When RuSbPo in No. 14 is calculated with r2SCAN, the number of electrons in occupied 6p states per Po atom is 3.9 and the occupied Po 6p band center relative to the valence band maximum is -3.62 eV.
When B2 LaMg is calculated with RPBE, the ΔE$_{f}$ is -0.12 eV atom⁻¹. In experiments on it, the formation enthalpy is -24.3 kJ/mol (β-brass type, 292 K).
We ran r2SCAN+rVV10 on a GaN(10$\bar{1}$0) (P6$_{3}$mc)/ZnGeN$_{2}$(100) (Pna2$_{1}$) junction and found that its work of separation per unit area is 3.93 J m⁻², its shortest nearest-neighbor distance across the interface is 1.89 Å and its interface dipole Δ is -0.157 eV.
When ZnCoSi$_{2}$O$_{6}$ in No. 15 is calculated with r2SCAN+U shifted to the HSE06 gap, the real part of the refractive index at 589 nm with the electric field 9° off the a axis is 1.73, the refractive index along the b axis at 589 nm is 1.74 and the index of refraction at 589 nm almost perpendicular to the ab-plane is 1.78.
When Pb$_{3}$SeTe$_{2}$ in No. 164 is calculated with r2SCAN, the calculated band gap is 0.94 eV.
We ran r2SCAN+U on AgVP$_{2}$O$_{7}$ in No. 14 and found that its E_above_hull is 0.0 meV per atom and its density ρ is 4.19 g/cm³.
When Ni$_{2}$HfAl in No. 194 is calculated with r2SCAN, the elastic stiffness C11 is 280 GPa, the elastic stiffness C12 is 120 GPa, the elastic stiffness C13 is 114 GPa, the elastic stiffness C33 is 266 GPa and the elastic stiffness C44 is 68.1 GPa.
We ran r2SCAN+rVV10 on YScC in No. 156 and found that its cohesive energy is 5.85 eV atom⁻¹ and its density ρ is 3.95 g/cm³.
We ran r2SCAN on B2 AuZn in Pm-3m and found that its average QTAIM charge of Au is -0.63 e and its average QTAIM charge of Zn is 0.63 e.
When NaIrH$_{2}$Cl$_{8}$ in No. 12 is calculated with r2SCAN+rVV10, the energy separation to the next valence band of the same spin is 0.25 eV.
When C6O10N10F2 in P21/c is calculated with r2SCAN+rVV10 shifted to the HSE06 gap, the long-wavelength index of refraction is 1.75, the high-frequency dielectric constant is 3.05, the refractive index at a wavelength of 589 nm is 1.79, the birefringence Δn at long wavelengths is 0.175, the birefringence at 589 nm is 0.208 and the Abbe number is 21.
When ScTiB4 in P6/mmm is calculated with r2SCAN, the elastic stiffness C11 is 603 GPa, the elastic stiffness C12 is 49.6 GPa, the elastic stiffness C13 is 76.6 GPa, the elastic stiffness C33 is 432 GPa and the elastic stiffness C44 is 227 GPa.
We ran r2SCAN on strontium germanate in No. 19 and found that its modulus of elasticity in shear is 29.7 GPa, its Young modulus is 76.2 GPa, its Poisson's ratio (μ) is 0.29, its density ρ is 4.61 g/cm³, its bulk modulus is 58.4 GPa and its universal elastic anisotropy index is 0.51. In the lab, SrGeO3 (Pm-3m) shows a bulk modulus of 203 GPa (powder, synchrotron X-ray diffraction at 22-55 GPa). In the lab, SrGeO3 (triclinic, P-1) shows a density of 4.47 g/cm³ (direct density measurement).
We ran HSE06+SOC on conduction electrons in Y$_{2}$Cu$_{2}$O$_{2}$SeS in No. 99 and found that its peak τ-scaled power factor σS²/τ at 600 K under the constraint abs(S) ≥ 100 μV K⁻¹ is 6.7 ×10¹⁰ W/(m K² s) and its peak τ-scaled power factor σS²/τ at 900 K under the constraint abs(S) ≥ 100 μV K⁻¹ is 16 ×10¹⁰ W/(m K² s).
We ran r2SCAN on Sn on the As site (Sn$_{\mathrm{As}}$) (next to 4 Al) in GaAl$_{3}$As$_{2}$Sb$_{2}$ in No. 160 (1-in-8 replacement) and found that its a is 4.212 Å, its cell length c is 41.50 Å, its mean distance between the dopant and its 4 nearest neighbours is 2.623 Å and its volumetric strain based on volume per atom is 1.681 %.
We ran r2SCAN on Y$_{3}$Pt$_{4}$Ge$_{13}$ in No. 9 and found that its average QTAIM charge of Y is 1.75 e, its average QTAIM charge of Pt is -1.15 e and its average QTAIM charge of Ge is -0.05 e.
When C$_{10}$H$_{15}$NO$_{2}$S in No. 4 is calculated with r2SCAN+rVV10, the electron DOS effective mass is 8.9 mₑ, the effective density of states in the conduction band at 300 K is 6.7e+20 per cm³, the energy difference between the first and second conduction bands is 0.09 eV, the hole effective mass is 3.9 mₑ, the hole density-of-states effective mass is 4.3 mₑ and the N$_{v}$ at 300 K is 2.3e+20 per cm³.
We ran r2SCAN on U$_{2}$Pd$_{2}$In in No. 127 and found that its ΔE$_{f}$ is -0.45 eV atom⁻¹.
We ran r2SCAN on the 193Ir Mössbauer spectrum of Ir2PtGe4 in C2/m and found that its Ir isomer shift δ (vs. Ir metal) is -0.23 mm/s.
When In$_{4}$Sb$_{2}$S$_{9}$ in No. 165 is calculated with r2SCAN, the m$_{e}$* in the ab plane is 0.72 mₑ and the electron effective mass along c is 0.70 mₑ.
When TlNpSbO6 in Imma, #74 is calculated with r2SCAN+U, the shortest Sb–O bond length is 1.97 Å, the shortest Np–O bond length is 2.04 Å and the shortest Tl–O bond length is 2.66 Å.
When CaLaAgF$_{6}$ in No. 143 is calculated with r2SCAN, the electric field gradient V$_{zz}$ at Ag is 8.71 ×10²¹ V/m², the electric field gradient asymmetry η at the silver nucleus is 0.00, the electric field gradient V$_{zz}$ at Ca is -1.42 ×10²¹ V/m², the electric field gradient asymmetry η at the calcium nucleus is 0.00, the size of the Ca NMR quadrupolar coupling C$_{Q}$ is 1.40 MHz and the highest NQR transition frequency for Ca is 0.300 MHz.
When conduction electrons in InAl$_{2}$N$_{3}$ in No. 36 is calculated with r2SCAN+SOC, the Seebeck coefficient at 600 K and a carrier concentration of 1e+18 cm⁻³ is -419 μV/K, the Seebeck coefficient at 600 K and a carrier concentration of 1e+19 cm⁻³ is -228 μV/K and the Seebeck coefficient at 600 K and a carrier concentration of 1e+20 cm⁻³ is -79 μV/K.
When C11H13NO in P21 is calculated with r2SCAN+rVV10, the energy offset between the first and second valence bands is 0.00 eV.
We ran r2SCAN with HSE06 band edges on As on Se's site in zinc-blende ZnSe in F-43m (remark: further charges may be stable) and found that its (0/−1) charge transition level above the VBM is 0.75 eV and its (0/−1) charge transition level below the CBM is 1.67 eV. When ZnSe (F-43m) is measured, the defect level above the valence band is 0.7 eV (for As, acceptor, on Se site) and the defect level above the valence band is 0.11 eV (for As, acceptor, approximate value).
We ran r2SCAN on beta-LiAsSe$_{2}$ and found that its high-frequency dielectric constant is 9.40, its ionic dielectric constant is 5.92, its RI is 3.07, its Δn is 0.656, its sub-gap reflectivity R is 0.258 and its electronic part of the polarisability (α$_{el}$) is 16.0 Å³ per formula unit.
We ran r2SCAN+rVV10 on RbHg$_{2}$I in No. 63 and found that its average QTAIM charge of Rb is 0.81 e, its average QTAIM charge of Hg is -0.03 e and its average QTAIM charge of I is -0.75 e.
When hole self-trapping in 2H-copper scandium oxide in No. 194 is calculated with r2SCAN (remark: no self-trapped carrier was found), the polaron stabilization energy is 0.00 eV.
When MgNi6Ga in P4/mmm is calculated with HSE06, the shear sound speed (polycrystalline) is 2.913 km s⁻¹ and the Θ$_{D}$ (elastic) is 428.1 K.
We ran r2SCAN+U on BiNiTeO6 in P-31c and found that its total magnetic moment per atom is 0.11 Bohr magnetons per atom.
When CoTaTe2 in P3m1 (at 600 K) is calculated with r2SCAN+rVV10, the median v$_{g}$ of heat-carrying phonons along the direction of lowest κ is 1.4 km s⁻¹ and the median τ of heat-carrying phonons along the direction of lowest κ is 92 ps.
We ran r2SCAN+SOC on Ti$_{3}$Fe$_{2}$Rh in No. 123 and found that its orbital moment of Rh for c-axis magnetisation is 0.005 μ_B.